Simulation summary

r2SCAN+rVV10 run on C₇H₇NO₄ (space group Pna2₁, no. 33) finished: hole mass (along c) = 4.7 m_e, hole mass (along b) = 8.5 m_e
DFT (r2SCAN) run on Pd8Sn (space group I4/mmm) finished: absorption of a small sphere in water (400 to 700 nm) = 19 μm²/μm³, absorption of a small sphere in water (700 to 1350 nm) = 3.9 μm²/μm³
hybrid DFT (HSE06) run on chalcopyrite CdGeAs2 (space group I-42d) finished: calculated band gap = 0.48 eV [experiment: band gap = 0.55 eV (chalcopyrite)]
r2SCAN+U+rVV10 run on rokühnite (FeCl₂·2H₂O) finished: formation energy = -1.16 eV per atom [experiment: formation enthalpy = -1.101 eV/atom (monoclinic, 298 K)]
DFT (r2SCAN) run on Ga₁₀PtLa₂ (space group I4/mmm, no. 139) finished: electrons per atom (filled shells, La 5d) = 2.1, band centre from the Fermi level (filled shells, La 5d) = -2.92 eV, electrons per atom (filled shells, La 4f) = 0.2, band centre from the Fermi level (filled shells, La 4f) = -1.45 eV, electrons per atom (filled shells, Pt 5d) = 8.9, band centre from the Fermi level (filled shells, Pt 5d) = -4.25 eV
DFT (r2SCAN) run on ZnO (space group Cmmm, no. 65), (100)-oriented surface finished: work function = 4.70 eV [experiment: ZnO (P63mc): work function = 4.4 eV ((100) face, 100 K, photoemission)]
mTASK run on WZ InP, substitutional Mo on the In site, 1/18 substitution finished: net spin moment of the cell = 1 μB, largest spin moment on one atom = 0.834 μB
a learned potential, on a structure that the potential relaxed and DFT didn't run on BiCaN (space group P4/nmm, no. 129) finished: volume by a learned potential, on a structure that it relaxed and DFT didn't = 20.58 Å³ per atom, formation energy by a learned potential, on a structure that it relaxed and DFT didn't = -0.551 eV per atom, energy above rivals by a learned potential, on a structure that it relaxed and DFT didn't = 89 meV per atom
r2SCAN+rVV10 shifted to the HSE06 gap run on C₁₄H₁₃N₃O₄S (space group P1̄, no. 2) finished: refractive index at long wavelengths = 1.87, electronic permittivity = 3.48, refractive index at 589 nm = 1.97, birefringence at long wavelengths = 0.252, birefringence at 589 nm = 0.374, Abbe number = 8.4
HSE06+SOC run on TiLa₃P₅ (space group P6₃/mcm, no. 193) finished: undoped carriers of each sign (300 K) = 1.8e+21 per cm³, undoped carriers of each sign (600 K) = 1.8e+21 per cm³, undoped carriers of each sign (900 K) = 1.9e+21 per cm³
DFT (r2SCAN) run on D023 ZrAl3 (space group I4/mmm), Zr 3d core level, reference: zirconium, in space group 194 finished: binding energy from the Fermi level = 178.63 eV, binding energy shift = -0.17 eV, initial state part of the shift = -0.31 eV, screening part of the shift = 0.14 eV
DFT (r2SCAN) run on Ga₆Sc₂Ca (space group P6/mmm, no. 191) finished: states at the Fermi level per eV per atom of its element (Ca 3d) = 0.42, states at the Fermi level per eV per atom of its element (Sc 3d) = 0.80, states at the Fermi level per eV per atom of its element (Ga 4s) = 0.025, states at the Fermi level per eV per atom of its element (Ga 4p) = 0.22
DFT-PBEsol run on Pt₂Fe₄NbTa (space group P4/mmm, no. 123), 2/2 superlattice finished: calculated band gap = 0.00 eV
r2SCAN+rVV10 run on inverse perovskite PbNd₃N finished: mean Bader charge (Nd) = 1.28 e, mean Bader charge (Pb) = -1.92 e, mean Bader charge (N) = -1.91 e
r2SCAN+rVV10 run on AuCu3-type ThSn3 (space group Pm-3m) finished: formation energy = -0.47 eV per atom
DFT (r2SCAN) run on MgNaAs (space group P4/nmm, no. 129) finished: highest phonon frequency = 351 cm-1, highest longitudinal phonon frequency at gamma = 320 cm-1, mean phonon frequency = 169 cm-1, Debye temperature of the mean phonon frequency = 325 K, widest phonon gap = 7 cm-1, zero point energy = 31.5 meV/atom
DFT (r2SCAN) run on Sc4TiN4 (space group I4/m), (001) surface, ending in Sc4TiN4 over Sc4TiN4 finished: work function = 2.76 eV
DFT (r2SCAN) run on YPt4Ag (space group F-43m) finished: field gradient Vzz (Y) = 0.00 ×10²¹ V/m², field gradient Vzz (Ag) = 0.00 ×10²¹ V/m²
BEEF-vdW run on K2NiF4-type Ca₂SiO₄, -1% (100) biaxial strain finished: lowest optical phonon at the zone centre (negative if imaginary) = 189.9 cm⁻¹
DFT (r2SCAN) run on TiS (space group P63/mmc), at 600 K finished: median free path (heat carriers) = 17 nm, median speed (heat carriers) = 4.1 km/s, median lifetime (heat carriers) = 4.1 ps
r2SCAN+rVV10 run on Zr₂BBr₂ (space group R3̄m, no. 166) finished: mean Bader charge (Zr) = 1.76 e, mean Bader charge (B) = -2.15 e, mean Bader charge (Br) = -0.68 e
r2SCAN+SOC run on Ba₄Si₂Te₅Se₃ (space group P1, no. 1), valence-band holes finished: Seebeck coefficient at 300 K (doping 1e+18 per cm³) = 452 μV/K, Seebeck coefficient at 300 K (doping 1e+19 per cm³) = 260 μV/K, Seebeck coefficient at 300 K (doping 1e+20 per cm³) = 110 μV/K, Seebeck coefficient at 300 K (doping 1e+21 per cm³) = 21 μV/K
r2SCAN+rVV10 run on La5GaBi2 (space group Pbam) finished: states at the Fermi level = 0.83 per eV per atom
DFT (r2SCAN) run on Sn3Ge7Si6 (space group Cm), Ga substituting for Ge (site 2 of 7), 1 in 14 finished: density of states within about 0.4 eV of the Fermi level = 0.096 states/eV per atom